Simulation summary

compound, symmetry, system, theory, remark, calculated band gap [eV], observed
tetragonal Cr-Ni compound CrNi₃, "I4/mmm, tetragonal", -, HSE06 hybrid DFT, -, 0.00, -
Ag2MgCr2O8, Amm2, -, HSE06 hybrid DFT, -, 2.44, -
Zn2SnTe2Se2, P2, at 6 GPa, HSE06 hybrid DFT, "doubtful: the k-points may have missed a band edge, or a crossing of bands", 0.48, -
monoclinic Na₂DySbTe₄, "P2/m, monoclinic", -, HSE06 hybrid DFT, 4f levels left out, 1.40, -
triclinic ordered In₀.₂₅Ga₁.₇₅O₃, "P1̄, triclinic", -, G0W0 with spin-orbit coupling, -, 4.60, -
rhombohedral NiMn₅(PO₄)₆, "R3, rhombohedral", -, HSE06 hybrid DFT, -, 1.50, -
hexagonal Hf-Ru-Al compound Hf₂RuAl₃, "P6₃/mmc, hexagonal", +3.6% [112̄0] uniaxial strain, HSE06 hybrid DFT, -, 0.00, -
orthorhombic ruthenium arsenide (RuAs), "Pnma, orthorhombic", -, HSE06 hybrid DFT, -, 0.00, -
ZrSn2S2Se4, C2/m, at 0.5 GPa, optB86b-vdW, -, 0.20, -
Ag2SbInSe4, Ama2, -, B1WC, -, 0.73, -
GdLuCu2O2Te2, P4mm, -, HSE06 hybrid DFT, -, 2.05, -
tetragonal Zr-In compound ZrIn₂, "I4₁/amd, tetragonal", -, r2SCAN meta-GGA, -, 0.00, -
MgAl2S4, P-3m1, -, HSE06 hybrid DFT, -, 2.99, "MgAl2S4 (Pnma): optical gap 4.33 eV (at 13 K, by optical absorption, on a single crystal)"
tetragonal V-Al compound V₅Al, "P4/mmm, tetragonal", -, GGA-PBEsol, -, 0.00, -
rhombohedral Na₃Y₄AgSe₆S₂, "R3̄m, rhombohedral", -, HSE06 hybrid DFT, -, 2.67, -
monoclinic magnesium cadmium mercury selenide (Mg₂CdHgSe₄), "Pm, monoclinic", "+1.5% (100) biaxial strain, out-of-plane dimension fixed", HSE06 hybrid DFT, -, 1.71, -
orthorhombic strontium lanthanum palladium arsenide (SrLa₂Pd₄As₄), "Pmmm, orthorhombic", -, r2SCAN meta-GGA, -, 0.00, -
Hf3MnPd12, P4/mmm, +4.5% shear strain between [001] and [110], HISS, -, 0.00, -
tetragonal titanium niobium tin arsenide (TiNbSn₂As₂), "P4mm, tetragonal", -, HSE06 hybrid DFT, -, 0.00, -
orthorhombic In₄PAsSb₂, "Pmm2, orthorhombic", -, HSE06 hybrid DFT, -, 0.36, -
monoclinic calcium manganese nitride (Ca₂MnN₃), "C2/c, monoclinic", -, HSE06 hybrid DFT, -, 1.78, -
rhombohedral barium silver chloride (BaAgCl₆), "R3̄m, rhombohedral", -, PBEsol+D3(BJ), -, 0.00, -
orthorhombic Nd₇VO₄Se₈, "Pbam, orthorhombic", -, HSE06 hybrid DFT, 4f levels left out, 2.29, -
cubic potassium tungsten sulfide (K₃WS₄), "I4̄3m, cubic", -, TASK, -, 0.00, -